First-principles data

1. Ca2Ag7Al12 in P-6, no. 174: r²SCAN permittivity at 633 nm (ε1) -8.3, permittivity at 633 nm (ε2) 28
2. Mo6RuGa in Pm-3: r²SCAN plasma frequency 3.52 eV, rms Fermi velocity 2.60 ×10⁵ m/s, resistivity times mean free path 11.9 ×10⁻¹⁶ Ω m², spin polarisation of current 6 %
3. Zn4TeSe3 in R3m: r²SCAN+rVV10, harmonic root-mean-square displacement of Te along one axis at 298 K by r2SCAN with dispersion forces 0.1034 Å
4. BaGaPO in P3m1, no. 156, absolute temperature 600 K: r²SCAN lattice thermal conductivity (a) 2.7 W/(m K), lattice thermal conductivity (b) 2.7 W/(m K), lattice thermal conductivity (c) 1.9 W/(m K)
5. Cu2CdI4 in P-42m, no. 111: r²SCAN+rVV10 volume 32.3 Å³ per atom
6. Ca3SbTe in Cmce, no. 64: HSE computed band gap 0.55 eV
7. HfCr2 in Cmcm, no. 63: r²SCAN magnetisation 0.014 T, spin polarisation at Fermi level -5 %
8. MgCoF4 in I-42m, no. 121: r²SCAN+U quadrupole coupling size (Co) 67.1 MHz, highest NQR line (Co) 14.2 MHz
9. SiGeO4 in P1: HSE06+BSE binding energy of the lowest direct exciton 1.369 eV, energy of the lowest bright exciton 5.778 eV, refractive index at 589 nm with excitons 1.619
10. ordered Mg0.5Cd0.5Se in R3m, no. 160, Li_Cd, in the growth environment that most promotes this defect: r²SCAN+rVV10 with HSE06 band edges (remark: further charges may be stable) formation energy with Fermi level at valence band top (charge +1) 1.15 eV, formation energy with Fermi level at valence band top (charge 0) 1.02 eV, formation energy with Fermi level at valence band top (charge -1) 1.50 eV
11. ZrPdAl2 in Pnma, no. 62: r²SCAN resistivity times mean free path along worst axis 98.7 ×10⁻¹⁶ Ω m²
12. Ca2Au3ZnGe4 in P-4m2, no. 115: r²SCAN electrons per atom (filled shells, Ge 4p) 3.3, band centre from the Fermi level (filled shells, Ge 4p) -3.29 eV
13. CuIn2Se3I in Cm, no. 8, (010) surface: r²SCAN surface energy 0.45 J/m²
14. ordered Sr0.0625Ca0.9375 in P4/mmm, no. 123, (001) surface, top layer 2 Ca, then SrCa: r²SCAN work function 2.76 eV
15. Ni3Ga2Al in P-3m1, no. 164: r²SCAN quadrupole coupling size (Al) 0.620 MHz, highest NQR line (Al) 0.186 MHz
16. La2Ce2C2Br5 in C2/m: r²SCAN+rVV10 nearest neighbours (C–C) 1.42 Å, nearest neighbours (La–C) 2.33 Å, nearest neighbours (Ce–C) 2.66 Å, nearest neighbours (Ce–Br) 3.04 Å
17. Ti2TaS6 in P-31m: anisotropic Eliashberg theory in r²SCAN superconducting temperature by anisotropic Eliashberg theory in r2SCAN 0.9 K
18. Zr2Pd4ZnAl in P-3m1, no. 164: r²SCAN mean Bader basin volume (Zr) 14.2 Å³, mean Bader basin volume (Pd) 21.3 Å³, mean Bader basin volume (Zn) 13.8 Å³, mean Bader basin volume (Al) 8.6 Å³
19. BaMnO3 in P63cm: r²SCAN+U and HSE06 (remark: signs depend on the cell's orientation) piezoelectric stress coefficient (e15) -0.03 C/m², piezoelectric stress coefficient (e31) -0.42 C/m², piezoelectric stress coefficient (e33) -1.52 C/m²
20. Ge/Al0.6875Ga0.3125As heterostructure (substrate: GaAs(110)): HSE06+SOC hole barrier from the first layer into the second 1.04 eV, computed first layer's gap 0.711 eV, computed second layer's gap 1.95 eV
21. Zr3Ag5, (110)-oriented slab, t ≈ 7 Å, outermost Ag atoms replaced with Mg: optB88-vdW work function 3.51 eV
22. Au3Rh in Pm-3m, no. 221: LDA (VWN) mean Fermi velocity 3.576 10⁵ m/s
23. Pb3BiAuS5 in Cm: rev-vdW-DF2 density 7.82 g/cm³, energy above competing phases 86 meV/atom
24. PtN2 in Pa-3: r²SCAN bulk modulus 321 GPa; vs observed: bulk modulus = 372 GPa (X-ray equation of state)